| Compound | Space group | Case | Method | Remark | Result | experiment |
|---|---|---|---|---|---|---|
| orthorhombic Ir3Co | Imm2 | - | hybrid DFT (HSE06) | - | computed VBM–CBM gap 0.00 eV | - |
| monoclinic Al3ZnSr3 | C2/m | - | DFT (r2SCAN) | - | plasma energy 2.90 eV; vF,rms 4.38 ×10⁵ m/s; λ × ρ0 28.0 ×10⁻¹⁶ Ω m²; minimum plasma frequency 1.51 eV; largest principal value of ωp 4.34 eV; resistivity scaling figure of merit ρλ for the best axis 13.2 ×10⁻¹⁶ Ω m² | - |
| monoclinic AmP7 | P2_1/c | - | DFT (r2SCAN) | - | P–P nearest-neighbor distance 2.19 Å; nearest-neighbour Am–P distance 3.00 Å | - |
| trigonal Ga2Pd2MgSc | P-3m1 | (10-10)-oriented surface, half a plane of PdGa termination above PdGa | DFT (r2SCAN) | - | electron work function 4.47 eV | - |
| orthorhombic Co4W2NbZrTa4 | Amm2 | (001) biaxial strain, ε∥ = +1.5%, ε⊥ = 0 | PET-OMAD-S (machine-learned potential) | - | lowest ω_opt(Γ) (< 0 if imaginary) 76.55 cm-1 | - |
| Ca2Mg2CuP3 | P63/mmc | holes | r2SCAN + spin-orbit coupling | The undoped crystal's own electrons and holes change the coefficient by 10 μV/K or more up to 10¹⁹ per cm³ at 900 K, and the second set's often at heavier doping and lower temperature too. Those values hang on the gap, and on giving electrons and holes the same relaxation time. r2SCAN usually makes a gap too narrow. HSE06 gives these bands a gap of 1.15 eV | thermoelectric power at 600 K and a carrier density of 1e+18 cm⁻³ 561 μV/K; thermoelectric power at 600 K and a carrier density of 1e+19 cm⁻³ 371 μV/K; thermoelectric power at 600 K and a carrier density of 1e+20 cm⁻³ 178 μV/K; thermoelectric power at 600 K and a carrier density of 1e+21 cm⁻³ 30 μV/K | - |
| TbCuGe | P63mc | - | DFT (r2SCAN) | - | interband ε2 at 3 eV 8.3; interband ε2 at 5 eV 9.9 | - |
| tetragonal ZnEuSb2 | P4/nmm | 151Eu Mössbauer spectrum | r2SCAN+rVV10 | - | Eu isomer shift δ (vs. EuF3) -10.5 mm/s; quadrupolar coupling constant at the Eu nucleus 2.57 mm/s; EFG Vzz (Eu) 2.04 ×10²¹ V/m²; Eu-site field-gradient asymmetry parameter 0.00 | - |
| cubic CuPtLaCa | F-43m | - | DFT (r2SCAN) | - | number of electrons in occupied 5d states per La atom 2.6; La 5d-band center vs. EF (occupied states) -2.32 eV; number of electrons in occupied 4f states per La atom 0.2; La 4f-band center vs. EF (occupied states) -2.28 eV; number of electrons in occupied 5d states per Pt atom 9.1; Pt 5d-band center vs. EF (occupied states) -3.15 eV | - |
| cubic MnY2Se4 | Fd-3m | at a temperature of 300 K | r2SCAN+rVV10 | - | 50% quantile of the κL-weighted phonon frequency distribution 30 cm-1; 90% quantile of the κL-weighted phonon frequency distribution 93 cm-1 | - |
| triclinic FeZn3Ca4Si8O24 | P1 | - | r2SCAN+U | - | C44 52.4 GPa; C55 62.6 GPa; C66 64.4 GPa; C14 -5.6 GPa; C15 -30.6 GPa; C16 29.5 GPa | - |
| monoclinic Cu2TlBrCl2 | P2_1/m | - | r2SCAN+rVV10 | - | mh at 6° to [001] 3.5 m_e; hole eff. mass (b direction) 8.5 m_e; hole effective mass at 6° from the a* axis 12 m_e | - |
| tetragonal FeMnZr2 | P4/mmm | - | DFT (r2SCAN) | - | interband ε2 at 3 eV 15; interband ε2 at 5 eV 10 | - |
| monoclinic MoBiO4Br | C2/m | - | hybrid DFT (HSE06) | - | computed VBM–CBM gap 3.67 eV | - |
| orthorhombic InScSe3 | Cmc2_1 | hole-type charge carriers | r2SCAN + spin-orbit coupling | The undoped crystal's own electrons and holes change the coefficient by 10 μV/K or more up to 10¹⁹ per cm³ at 900 K, and the second set's often at heavier doping and lower temperature too. Those values hang on the gap, and on giving electrons and holes the same relaxation time. r2SCAN usually makes a gap too narrow. HSE06 gives these bands a gap of 1.29 eV | thermoelectric power at 300 K and a carrier density of 1e+18 cm⁻³ 474 μV/K; thermoelectric power at 300 K and a carrier density of 1e+19 cm⁻³ 279 μV/K; thermoelectric power at 300 K and a carrier density of 1e+20 cm⁻³ 109 μV/K; thermoelectric power at 300 K and a carrier density of 1e+21 cm⁻³ 33 μV/K | - |
| Ti(HAsO4)2·H2O | P21/c | - | r2SCAN+rVV10 shifted to the HSE06 gap | - | refractive index (589 nm, nearly ⊥ ab plane) 1.79; real part of the refractive index at 589 nm with the electric field 3° off the a axis 1.85; refractive index along the b axis at 589 nm 1.86 | - |
| monoclinic CdBaGeS4 | P2_1/m | - | DFT (r2SCAN) | - | formation energy -1.12 eV/atom | - |
| hexagonal VS | P-6m2 | cell parameters taken from TiS | optB88-vdW | - | mean density of states in a window of roughly ±0.2 eV centred on EF 0.956 states/eV per atom; average electron speed at the Fermi level 2.843 10⁵ m/s | - |
| orthorhombic SnAg2BaS4 | I222 | uniaxial strain ∥ [010]: -3.6% | DFT (PBEsol) | - | atomic volume 24.0 Å³ per atom | unstrained SnAg2BaS4 (I222): volume 24.78 Å³/atom (diffraction) |
| orthorhombic SnIn2O5 | Cmcm | substitutional zirconium on the indium site (Zr_In), optimal growth conditions for forming the defect | r2SCAN with HSE06 band edges | - | formation energy (EF = Eg/2) -1.50 eV | - |
| C18H16N2O6 | P-1 | - | r2SCAN+rVV10 | - | energy separation between the two highest valence bands 0.21 eV | - |
| Na5H3F2 | C2/m | - | DFT (r2SCAN) | - | me* 0.71 m_e | - |
| monoclinic NbRhO4 | C2/m | - | DFT (r2SCAN) | - | distance to the convex hull 55 meV/atom; E_coh 5.90 eV/atom; crystal density 5.52 g/cc | - |
| orthorhombic RhMoTi3 | Cmcm | - | DFT (r2SCAN) | - | avg. Bader vol. (Ti) 11.4 Å3; avg. Bader vol. (Mo) 21.0 Å3; avg. Bader vol. (Rh) 22.2 Å3 | - |
| tetragonal Al3Ru2 | I4/mmm | - | DFT (r2SCAN) | - | resistivity ρa at T = 300 K 6.4 micro-ohm cm; c-axis resistivity at 300 K 21 micro-ohm cm | - |
| tetragonal ScCa4Te5 | I4/mmm | - | r2SCAN+rVV10 | - | partial DOS of Ca 3d states at EF per eV and Ca atom 0.14; partial DOS of Sc 3d states at EF per eV and Sc atom 1.78; partial DOS of Te 5s states at EF per eV and Te atom 0.001; partial DOS of Te 5p states at EF per eV and Te atom 0.028 | - |
| Na3AsSO3·7H2O | P21 | - | r2SCAN shifted to the HSE06 gap | - | refractive index at 589 nm at 35° to the c axis 1.55; real part of the refractive index at 589 nm with the electric field 33° off the a axis 1.57; refractive index along the b axis at 589 nm 1.62 | - |
| rhombohedral Al3GaZr2 | R-3m | - | DFT (r2SCAN) | - | magnitude of e²qQ/h at the Ga site 6.71 MHz; highest nuclear quadrupole resonance frequency of gallium 3.36 MHz; EFG Vzz (Al) 1.19 ×10²¹ V/m²; Al-site field-gradient asymmetry parameter 0.38; magnitude of e²qQ/h at the Al site 4.20 MHz; highest nuclear quadrupole resonance frequency of aluminum 1.23 MHz | - |
| rhombohedral IrCa3O6 | R-3 | - | DFT (r2SCAN) | - | K0 115 GPa | - |
| tetragonal Zr3GeO8 | I-42m | substitutional aluminum on the zirconium site (Al_Zr), Wyck. 4d, x/a = 0, y/b = 0.5, z/c = 0.25 | r2SCAN with HSE06 band edges | further charges may be stable | number of unpaired electrons in the +2 charge state 1; number of unpaired electrons in the -1 charge state 0.00 | - |
| orthorhombic Ir2Fe | Cmcm | - | DFT (r2SCAN) | - | C11 506 GPa; C12 185 GPa; C13 173 GPa; C22 466 GPa; C23 192 GPa; C33 463 GPa | - |
| monoclinic Ru2Ba2Ge2N | C2/m | - | DFT (r2SCAN) | - | number of electrons in occupied 5p states per Ba atom 6.0; Ba 5p-band center vs. EF (occupied states) -13.70 eV; number of electrons in occupied 4d states per Ru atom 7.2; Ru 4d-band center vs. EF (occupied states) -2.79 eV; number of electrons in occupied 4s states per Ge atom 1.6; Ge 4s-band center vs. EF (occupied states) -8.68 eV | - |